Simulation summary

UFeSi (Pnma) was studied in r²SCAN, where its volume per atom equals 17 A^3/atom. When it is measured, the volume is 16.23 Å³/atom (diffraction).
Within HSE06+D3, C$_9$H$_3$Cl$_2$NO$_2$S (C2/c) (P = 3 GPa) is found to have a volume per atom of 11 A^3/atom. As measured, C9H3Cl2NO2S (C2/c) at ambient pressure has a volume of 13.11 Å³/atom (120 K, diffraction).
Fe2Co5 (R-3m) was studied in PBEsol, where its volume per atom equals 10 A^3/atom.
Within r²SCAN, Ga$_4$B$_3$N$_7$ (R3m) is found to have a volume per atom of 9 A^3/atom.